{"compound": "CaV2O6", "space_group": "C2/m, No. 12", "measured": "highest zone-centre phonon = 958 cm⁻¹ (powder, Raman spectroscopy)", "method": "r2SCAN+rVV10", "remark": "without LO-TO splitting", "top zone-centre optical mode [cm-1]": 994}
{"compound": "rock-salt CsBr", "space_group": "Fm-3m, No. 225", "measured": "CsBr (Pm-3m): highest zone-centre phonon = 76.39 cm⁻¹ (measured phonon dispersion)", "method": "DFT (PBEsol)", "remark": "without LO-TO splitting", "top zone-centre optical mode [cm-1]": 73}
{"compound": "AlC2N3Te", "space_group": "Pmmn, No. 59", "method": "r2SCAN+rVV10", "remark": "without LO-TO splitting", "top zone-centre optical mode [cm-1]": 2333}
{"compound": "PdPtS4O10", "space_group": "P-1, No. 2", "method": "rVV10", "remark": "without LO-TO splitting", "top zone-centre optical mode [cm-1]": 989}